Heusler Fe2VSn by BEEF-vdW => spin moment of Fe 1.71 μB, spin moment of V 0.00 μB
BaFe2Se3 (space group Pnma, #62) by PBEsol => spin moment of Fe 2.05 μB; vs expt.: ordered moment = 2.8 μB (orthorhombic Pnma, powder, for Fe, neutron scattering)
magnetite (iron(II,III) oxide) (space group Fd-3m, #227) by AM05 => spin moment of Fe 3.31 μB; vs expt.: ordered moment = 3.7 μB (powder, for Fe, 298 K, B (octahedral) site, room temperature uncertain)